Computed values

formula  space group  case  functional  remark  result  experimental value
In₂SeS₂  I4₁md, #109  -  GW (G₀W₀@r²SCAN)  -  calculated minimum vertical gap between the valence and conduction bands 3.21 eV; Z(VBM) 0.76; quasiparticle weight at the conduction band minimum 0.80; calculated band gap with SOC 3.16 eV; calculated spin-orbit-corrected direct band-gap energy 3.16 eV  -
NiCr2Se4  C2/m  -  r2SCAN  -  one-dimensional r.m.s. amplitude of vibration of nickel atoms at 0 K 0.047 Å; one-dimensional r.m.s. amplitude of vibration of chromium atoms at 0 K 0.043 Å; one-dimensional r.m.s. amplitude of vibration of selenium atoms at 0 K 0.040 Å  -
Li₃In₃RhO₈  R-3m, #166  -  r²SCAN shifted to the HSE06 gap  -  calculated optical absorption onset relative to Eg 0.11 eV; direct absorption onset at α = 10 μm⁻¹ 2.15 eV; α at 589 nm (direct transitions only) 5.7 per μm; ideal solar cell efficiency for a 0.5 μm thick absorber with direct absorption only 17.2 %  -
Y₆WO₁₂  R-3, #148  -  r²SCAN+rVV10  -  density ρ 5.93 g cm⁻³; energy above the convex hull of competing phases -10 meV per atom; E_coh 7.28 eV atom⁻¹  Y6WO12 (Fm-3m): density = 6000 kg/m³
ZnW₂O₅  Pbca, #61  -  r2SCAN  -  density ρ 9.52 g cm⁻³; energy above the convex hull of competing phases 59 meV per atom; E_coh 5.90 eV atom⁻¹; density of states at the Fermi energy 0.09 per eV per atom  -
Y₃Ag₃SnS₈  R-3m, #166  free carriers (electrons)  r²SCAN + spin-orbit coupling  The undoped crystal's own electrons and holes change the coefficient by 10 μV/K or more up to 10¹⁹ per cm³ at 600 K and up to 10¹⁹ at 900 K, and the second set's often at heavier doping and lower temperature too. Those values hang on the gap, and on giving electrons and holes the same relaxation time. r2SCAN usually makes a gap too narrow. HSE06 gives these bands a gap of 1.05 eV  thermopower S with 1e+18 carriers/cm³ at 900 K -56 uV/K; thermopower S with 1e+19 carriers/cm³ at 900 K -173 uV/K; thermopower S with 1e+20 carriers/cm³ at 900 K -200 uV/K; thermopower S with 1e+21 carriers/cm³ at 900 K -45 uV/K  -
GeH₂  P4₃2₁2, #96  -  HSE06  -  calculated minimum direct band gap 2.095 eV  -
Pd₇InSe₂  I4/mmm, #139  -  r2SCAN  -  average interband dielectric loss factor ε″ over the 800–2500 nm band 44  -
NaCuTiTeSe₂  P2₁/m, #11  -  r2SCAN  -  electric field gradient Vzz at Te -16.3 ×10²¹ V/m²; asymmetry parameter of the electric field gradient at Te 0.01  -
ilmenite-type MgTiO₃  -  under uniaxial strain of -4.5% in the [0001] direction  HSE06  -  calculated band-gap energy 5.2 eV  unstrained MgTiO3 (geikielite, R-3): band gap = 3.7 eV
SnGeSi₄  Cm, #8  -  HSE06  -  calculated band-gap energy 0.8 eV  -
Ba2Ca2Au4As3P  Cm  -  GAM  -  volume 26 A^3/atom  -
SbS₂  P2₁, #4  (21-2) surface plane  r²SCAN+rVV10  -  surface energy σ 0.3 J/m2  -
Mg₂HgTe₃  Cc, #9  -  r²SCAN+rVV10  -  lattice thermal conductivity along the a axis at 300 K from the Boltzmann transport equation with r2SCAN 1.20 W m-1 K-1; r2SCAN lattice thermal conductivity κL in the b direction at 300 K from the phonon Boltzmann equation 1.06 W m-1 K-1; c-axis lattice thermal conductivity at 300 K from the Boltzmann transport equation with r2SCAN 1.27 W m-1 K-1; Λ at κ_cum/κL = 0.5 (r2SCAN phonon BTE, 300 K) 73.8 nm; mean κ_lat at 300 K with no phonon–isotope scattering (r2SCAN phonon BTE) 1.19 W m-1 K-1; τ_4ph⁻¹/τ_tot⁻¹ for heat-carrying modes (r2SCAN-BTE, T = 300 K) 25.2 %  -
PrSmBr₅  P2₁/m, #11  -  r²SCAN+rVV10  -  first-neighbor distance r(Sm–Br) 2.92 Å; first-neighbor distance r(Pr–Br) 3.01 Å  -
CaSiAs₂  I-42d, #122  -  r2SCAN  signs depend on the cell's orientation  optical-phonon contribution to the Pockels tensor element r63 -5.66 pm/V; optical-phonon contribution to the Pockels tensor element r41 -0.18 pm/V  -
TaOI2  C2/m  -  r²SCAN+rVV10  -  root mean square displacement (RMSD) of Ta along the crystallographic a axis at 298 K 0.099 Å; r.m.s. amplitude of vibration of tantalum parallel to the b axis at 298 K 0.059 Å; rms displacement of Ta along c at 298 K 0.083 Å; root mean square displacement (RMSD) of O along the crystallographic a axis at 298 K 0.123 Å; r.m.s. amplitude of vibration of oxygen parallel to the b axis at 298 K 0.061 Å; rms displacement of O along c at 298 K 0.106 Å  -
β-MoB  Cmcm, #63  (100) plane strained biaxially by +0.5%  r2SCAN  -  unit-cell edge length a 3.135 Å; b-axis lattice constant 8.538 Å; unit cell dimension c 3.099 Å; density ρ 8.550 g cm⁻³; mean nearest-neighbour (NN) spacing 2.087 Å; minimum first-shell distance around B 1.854 Å  MoB (Cmcm): a = 3.142, b = 8.496, c = 3.072 Å (on the paper's own axes); unstrained MoB (β, orthorhombic, Cmcm): density = 8.5 g/cm³
TlSbO₄  Cmmm, #65  -  r2SCAN  -  volume 13 A^3/atom  -
BaMnF₄  Cmc2₁, #36  -  derived from the RPA on the spins' coupling (on r²SCAN+U's orbitals)  -  magnitude of the RPA energy difference between FM and the most stable non-FM spin configuration 13 meV per magnetic atom  -
Ni₃Ir₇  C2/m, #12  -  r2SCAN  -  logarithmic volume derivative of the magnetic moment 2.49; bulk modulus B 311 GPa  -
Y2GaSi2  P4/mbm  neutral H interstitial, 30-atom cell  PBEsol  -  electronic DOS in a window of about ±0.4 eV centered on the Fermi energy 0.366 states/eV per atom  -
La₂AgGa₃  Fmmm, #69  -  r2SCAN  -  C11 73.0 GPa; C12 49.5 GPa; C13 53.1 GPa; C22 145 GPa; C23 38.8 GPa; C33 142 GPa  -
(H₃O)LiSO₄  Pna2₁, #33  H vacancy (V_H), 4a site at x = 0.01, y = 0.18, z = 0.48, growth conditions giving the lowest defect formation energy  r²SCAN with HSE06 band edges  further charges may be stable  formation energy ΔEf with the Fermi level at the center of the bandgap -0.60 eV  -